Rb2Zn3F8 [C2/m] was studied in DFT-HSE06, where its calculated band gap equals 6.59 eV. Within DFT-HSE06, the hafnium tin oxide HfSnO4 [Cmmm, No. 65] is found to have a calculated band gap of 4.12 eV. Within DFT-HSE06, a (0001) slab of Ba3Sr3Ca intermetallic [P6_3/m, No. 176] (3.4 Å thick film) is found to have a calculated band gap of 0.00 eV. Within DFT-HSE06, the strontium iron oxide SrFe4O7 [P-31c, No. 163] is found to have a calculated band gap of 3.31 eV. BiS2 (bismuth disulfide) [P-1, No. 2] was studied in DFT-HSE06, where its calculated band gap equals 1.69 eV. Measurements on BiS2 (monoclinic high-pressure phase, C2/m) find a band gap of 1.1 eV (powder, UV-Vis-NIR spectroscopy). BSCl [Pnma, No. 62] was studied in r2SCAN+rVV10, where its calculated band gap equals 3.00 eV. CaFe2O4-type strontium yttrium oxide was studied in DFT-HSE06, where its calculated band gap equals 5.31 eV. Experimentally, it has a band gap of 6.1 eV (vacuum-ultraviolet reflectance). Within DD-r2SCANH, ordered Ga0.2Al0.8N [I4/m, No. 87] (-4.5% [100] uniaxial strain) is found to have a calculated band gap of 5.38 eV.